Simulation summary

Experimentally, Na2S2 (P63/mmc) has a highest zone-centre phonon of 450 cm⁻¹ (powder, Raman). When alpha-Na$_2$S$_2$ [#189] is calculated with r2SCAN (remark: without LO-TO splitting), the highest optical phonon frequency at Γ is 478 cm-1.

We ran EAM (force field) on tetra-auricupride (CuAu) (remark: without LO-TO splitting) and found that its highest optical phonon frequency at Γ is 196 cm-1.

When Be$_2$ZnCl$_6$ [#68] is calculated with r²SCAN+rVV10 (remark: without LO-TO splitting), the highest optical phonon frequency at Γ is 654 cm-1.

We ran PBEsol on InLu$_3$C [#221] (remark: without LO-TO splitting) and found that its highest optical phonon frequency at Γ is 380 cm-1.

Experimentally, BaSO4 (Pnma) has a highest zone-centre phonon of 1166 cm⁻¹ (295 K, Raman spectroscopy). We ran r2SCAN on BaSO4 [I41/amd] (remark: without LO-TO splitting) and found that its highest optical phonon frequency at Γ is 1149 cm-1.

We ran PBEsol on rhombohedral AlLaO$_3$ [#167] (remark: without LO-TO splitting) and found that its highest optical phonon frequency at Γ is 754 cm-1.

We ran r2SCAN on α-Ti [P63/mmc] (remark: without LO-TO splitting) and found that its highest optical phonon frequency at Γ is 169 cm-1.

When LiNiBC [P4/nmm] is calculated with PBEsol (remark: without LO-TO splitting), the highest optical phonon frequency at Γ is 1236 cm-1.

When AlNi [#123] (constrained to the NiCu lattice) is calculated with PBEsol (remark: without LO-TO splitting), the highest optical phonon frequency at Γ is 355 cm-1.

When MoHfCN [#156] is calculated with PBEsol (remark: without LO-TO splitting), the highest optical phonon frequency at Γ is 717 cm-1.

When rocksalt HfN [#225] (+2% uniaxial strain parallel to [001]) is calculated with r2SCAN (remark: without LO-TO splitting), the highest optical phonon frequency at Γ is 501 cm-1.

When CaSrSi [#62] is calculated with r2SCAN (remark: without LO-TO splitting), the highest optical phonon frequency at Γ is 245 cm-1.

When β-Zr$_2$N$_2$S is calculated with r2SCAN (remark: without LO-TO splitting), the highest optical phonon frequency at Γ is 646 cm-1.

We ran PBEsol on AlBP$_2$ [#115] (under 5 GPa) (remark: without LO-TO splitting) and found that its highest optical phonon frequency at Γ is 692 cm-1.

When AgTl$_3$Te$_2$ [#14] is calculated with r²SCAN+rVV10 (remark: without LO-TO splitting), the highest optical phonon frequency at Γ is 123 cm-1.

When HgLiN [#216] is calculated with PET-OMAD-S (machine-learned potential) (remark: without LO-TO splitting), the highest optical phonon frequency at Γ is 287 cm-1.

We ran PBEsol on KAs$_4$O$_6$I [#191] (remark: without LO-TO splitting) and found that its highest optical phonon frequency at Γ is 769 cm-1.

When BiRbSbF$_7$ [#4] is calculated with r2SCAN (remark: without LO-TO splitting), the highest optical phonon frequency at Γ is 537 cm-1.

When NbIrCo2 [P4/mmm] is calculated with PBE (remark: without LO-TO splitting), the highest optical phonon frequency at Γ is 230 cm-1.

Measurements on CaCN2 (R-3m) find a highest zone-centre phonon of 2031 cm⁻¹ (powder, IR absorption). We ran r2SCAN on CaCN$_2$ [#194] (remark: without LO-TO splitting) and found that its highest optical phonon frequency at Γ is 2222 cm-1.

We ran PBEsol on Al$_2$CuRh [#123] (remark: without LO-TO splitting) and found that its highest optical phonon frequency at Γ is 372 cm-1.

We ran PET-OMat-S (machine-learned potential) on CoPtAgAl3 [P4mm] (remark: without LO-TO splitting) and found that its highest optical phonon frequency at Γ is 350 cm-1.

Experimentally, RbF (Fm-3m) has a highest zone-centre phonon of 156 cm⁻¹ (far-infrared reflection). We ran PET-OMAD-S (machine-learned potential) on rock-salt RbF [Fm-3m] (remark: without LO-TO splitting) and found that its highest optical phonon frequency at Γ is 146 cm-1.

When Sn$_2$TeI$_2$ [#166] is calculated with r²SCAN+rVV10 (remark: without LO-TO splitting), the highest optical phonon frequency at Γ is 142 cm-1.

We ran PBEsol on half-Heusler PtLuSb [#216] (remark: without LO-TO splitting) and found that its highest optical phonon frequency at Γ is 148 cm-1.

When Li$_2$SiF$_6$ [#150] is calculated with r²SCAN+rVV10 (remark: without LO-TO splitting), the highest optical phonon frequency at Γ is 807 cm-1.

We ran r2SCAN on BaZnSiO4 [I-4] (remark: without LO-TO splitting) and found that its highest optical phonon frequency at Γ is 895 cm-1.

We ran PBEsol on Ni$_2$CaSi$_2$ [#139] (remark: without LO-TO splitting) and found that its highest optical phonon frequency at Γ is 362 cm-1.

When Na2MgF4 [Cmmm] is calculated with r2SCAN (remark: without LO-TO splitting), the highest optical phonon frequency at Γ is 486 cm-1.

We ran r2SCAN on KBi2ScO6 [R3] (remark: without LO-TO splitting) and found that its highest optical phonon frequency at Γ is 689 cm-1.

In the lab, ZnS (F-43m) shows a highest zone-centre phonon of 277.5 cm⁻¹ (16 K, Raman scattering). We ran PET-OMAD-S (machine-learned potential) on zincblende ZnS (remark: without LO-TO splitting) and found that its highest optical phonon frequency at Γ is 278 cm-1.

When WNbNa$_2$O$_5$N [#7] is calculated with r²SCAN+rVV10 (remark: without LO-TO splitting), the highest optical phonon frequency at Γ is 1083 cm-1.